Computed values

r2SCAN+rVV10 gives ScTeBr (Pmmn) a V/N of 30 Å³ per atom.
r2SCAN+U predicts that BaLuCuFeO₅ (P4mm) has a V/N of 13 Å³ per atom. In the lab, it shows a volume of 12.58 Å³/atom (diffraction).